First-principles data

1. O8SV2 in Pnma, no. 62: DFT-HSE06 calculated band gap 2.5 eV
2. InGa2TiP4 in P-42m, on the lattice of InGa2AlP4: PBEsol+DMFT calculated band gap 0.0 eV
3. Fe2RhRuSi4Sr2 in C222, no. 21: DFT-PBEsol calculated band gap 0.0 eV
4. calcium tin selenide Ca3SnSe4 in Pm-3m, no. 221: DFT-HSE06 (remark: without spin-orbit coupling) calculated band gap 0.3 eV
5. BaCaBe2(BO3)2F2 in P-3c1: DFT-HSE06 calculated band gap 7.9 eV
6. sodium bismuth sulfide NaBiS2 in P41212, no. 92: r²SCANh calculated band gap 2.0 eV [measured: NaBiS2 (alloy, Fm-3m): band gap 1.4 eV (nanostructure, optical absorption)]
7. YScCu2Ga2 intermetallic in P-3m1, no. 164, pressure: 3 GPa: vdW-DF-cx calculated band gap 0.0 eV
8. LuAcSe2 in R-3m: DFT-HSE06 calculated band gap 0.0 eV
9. calcium magnesium tin oxide CaMgSn2O6 in Imm2, no. 44: DFT-HSE06 calculated band gap 3.5 eV
10. rubidium gold iodide Rb2AuI in Cmcm, no. 63: CAM-B3LYP calculated band gap 4.2 eV
11. Al4As3CdSbSe in Pm, no. 6, (100) in-plane biaxial strain of +2.25%: PBE0-1/3 calculated band gap 2.6 eV
12. lead palladium bromide Pb2PdBr6 in P21/c, no. 14: DFT-HSE06 calculated band gap 2.4 eV
13. MgCd2O3 in P-3m1: DFT-HSE06 calculated band gap 2.0 eV
14. Sn2Ge5C in Pm: DFT-HSE06 calculated band gap 0.0 eV
15. CaYAl intermetallic in P63/mmc, no. 194: DFT-r2SCAN calculated band gap 0.0 eV
16. langasite-type Ba3Co3O14P2Te: r²SCAN+U calculated band gap 3.4 eV